{"compound": "YVSbO6", "space_group": "Cc", "method": "r2SCAN+U", "net moment [μB per atom]": 0.11}
{"compound": "yttrium sulfide (Y2S3)", "space_group": "C2/m", "method": "r2SCAN+rVV10", "elastic constant (C11) [GPa]": 108, "elastic constant (C12) [GPa]": 26.7, "elastic constant (C13) [GPa]": 31.3, "elastic constant (C22) [GPa]": 113, "elastic constant (C23) [GPa]": 32.6, "elastic constant (C33) [GPa]": 83.3}
{"compound": "LiV2F10·2H2O", "space_group": "P1", "method": "HSE06", "sizes of the largest moments within atomic spheres (V) [μB]": 0.76}
{"compound": "AgSbN2", "space_group": "I-42d", "method": "r2SCAN", "net moment [μB per atom]": 0.00}
{"compound": "Tb2Al", "space_group": "Pnma", "method": "r2SCAN", "colour CIELAB (L*)": 78, "colour CIELAB (a*)": -2, "colour CIELAB (b*)": 4, "colour CIELAB (C*)": 5}
{"compound": "Rb4Mg4Bi3As", "space_group": "I4mm", "method": "SCAN+rVV10", "remark": "doubtful: it includes the strain energy of another functional's geometry", "energy of mixing from RbMgAs and RbMgBi in the P4/nmm structure [meV/atom]": 14.39}
{"compound": "Ba2Sr3In6", "space_group": "P-6m2", "method": "r2SCAN", "energy of formation [eV per atom]": -0.53}
{"compound": "BaYCu2O5", "space_group": "P4/mmm", "method": "r2SCAN", "bulk modulus [GPa]": 147}
{"compound": "RuNi3", "space_group": "I4/mmm", "method": "PET-OMat-S (machine-learned potential)", "volume [Å³ per atom]": 11.5}
{"compound": "HfZr2Ni4Sb4", "space_group": "I-42m", "method": "HSE06 with spin–orbit coupling", "undoped carriers of each sign (600 K) [per cm³]": 5.1e+16, "undoped carriers of each sign (900 K) [per cm³]": 1.5e+18}
{"compound": "CsNaFe2Br8", "space_group": "P-1", "method": "HSE06", "computed least direct gap [eV]": 3.04}
{"compound": "La2Nb2O5Se2", "space_group": "I4/mmm", "method": "r2SCAN", "field gradient Vzz (La) [×10²¹ V/m²]": 7.03, "field gradient's asymmetry (La)": 0.00, "quadrupole coupling size (La) [MHz]": 35.0, "highest NQR line (La) [MHz]": 7.51, "field gradient Vzz (Nb) [×10²¹ V/m²]": 3.66, "field gradient's asymmetry (Nb)": 0.00}
{"compound": "Ca2Ag3F8", "space_group": "C2/m", "method": "HSE06", "computed gap of one spin [eV]": 4.35}
{"compound": "CdSn4Te5 (110) surface", "space_group": "I4", "system": "13.9 Å film", "method": "r2SCAN", "remark": "doubtful: so small a gap may close between the k-points", "computed band gap [eV]": 0.04}
{"compound": "H2MnPCO6", "space_group": "C2/m", "system": "Ge atom occupying a P lattice site, 1 in 4", "method": "HISS", "computed widest gap near the Fermi level [eV]": 3.835, "computed gap between filled and empty levels [eV]": 0.000, "net spin moment of the cell [μB]": 19, "largest spin moment on one atom [μB]": 4.489}
{"compound": "zinc silicate (Zn2SiO4)", "space_group": "Imma", "expt.": "Zn2SiO4 (R-3): volume 12.52 Å³/atom (diffraction)", "method": "PBEsol", "volume [Å³ per atom]": 9.8}
{"compound": "BaAl2O4", "space_group": "P6322", "system": "+3% uniaxial strain along [0001]", "expt.": "unstrained BaAl2O4 (P6322): volume 14.82 Å³/atom (diffraction)", "method": "HSE06", "volume [Å³ per atom]": 15.2}
{"compound": "LaSc2Ni (110) surface", "space_group": "P4/mmm", "system": "11.4 Å film", "method": "r2SCAN", "work function [eV]": 3.15}
{"compound": "cubic hafnium oxide", "expt.": "HfO2 (monoclinic, P21/c): smallest direct gap 5.61 eV (powder, 300 K, diffuse reflectance), band gap 5.8 eV", "method": "HSE06", "computed least direct gap [eV]": 5.41, "computed band gap with spin-orbit coupling [eV]": 5.42}
{"compound": "Pd4Cu3Sn2", "space_group": "C2/m", "system": "neutral Pd vacancy (next to 4 Cu, 4 Pd and 4 Sn), 36-atom cell", "method": "r2SCAN+D3(BJ)-ATM", "density of states within about 0.4 eV of the Fermi level [states/eV per atom]": 0.334}
{"compound": "BaAu2SiS4", "space_group": "I222", "system": "positive charge carriers (holes)", "method": "HSE06 with spin–orbit coupling", "Seebeck coefficient at 600 K (doping 1e+18 per cm³) [μV/K]": 497, "Seebeck coefficient at 600 K (doping 1e+19 per cm³) [μV/K]": 301, "Seebeck coefficient at 600 K (doping 1e+20 per cm³) [μV/K]": 125}
{"compound": "Cs3Sc2NpS6", "space_group": "C2/m", "method": "r2SCAN+rVV10", "mean electron mass [electron masses]": 0.57}
{"compound": "K2ZnGe2O6", "space_group": "C222_1", "system": "conduction-band electrons", "method": "r2SCAN with spin–orbit coupling", "Seebeck coefficient at 300 K (doping 1e+18 per cm³) [μV/K]": -382, "Seebeck coefficient at 300 K (doping 1e+19 per cm³) [μV/K]": -194, "Seebeck coefficient at 300 K (doping 1e+20 per cm³) [μV/K]": -58}
{"compound": "La4Bi2AsP", "space_group": "P2/m", "method": "r2SCAN+rVV10", "bulk modulus [GPa]": 63}
{"compound": "Hf6CrIn2", "space_group": "P-62m", "method": "r2SCAN", "volume [Å³ per atom]": 21.4}
{"compound": "ZrSnGe", "space_group": "Cmcm", "method": "r2SCAN", "shear modulus [GPa]": 55, "Young's modulus [GPa]": 138}
{"compound": "PtPdSi4", "space_group": "P4/mmm", "method": "HSE06", "volume [Å³ per atom]": 15.8}
{"compound": "C13H10ClNO2", "space_group": "P-1", "method": "HSE06", "computed least direct gap [eV]": 3.02, "computed band gap with spin-orbit coupling [eV]": 2.94}
{"compound": "PtAuGa2", "space_group": "C2/m", "method": "r2SCAN", "electrons per atom (filled shells, Ga 4p)": 2.0, "band centre from the Fermi level (filled shells, Ga 4p) [eV]": -4.05}
{"compound": "Fe2CoB2", "space_group": "P4/mbm", "method": "PBEsol+SOC", "density of states within about 0.2 eV of the Fermi level [states/eV per atom]": 0.925, "largest spin moment on one atom [μB]": 1.610, "largest orbital moment on one atom, in size [μB]": 0.034}
{"compound": "AcCuGa6", "space_group": "P4/mmm", "method": "r2SCAN", "states at Fermi level with spin-orbit coupling [per eV per atom]": 0.19}
{"compound": "Pd2Pt3Ag", "space_group": "P-3m1", "method": "r2SCAN", "remark": "metallic, and in good metals electrons carry most of the heat", "bulk over shear modulus": 3.40, "longitudinal sound speed [km/s]": 4.23, "transverse sound speed [km/s]": 1.94, "mean sound speed [km/s]": 2.19, "Debye temperature [K]": 262, "minimum lattice thermal conductivity [W/(m K)]": 0.73}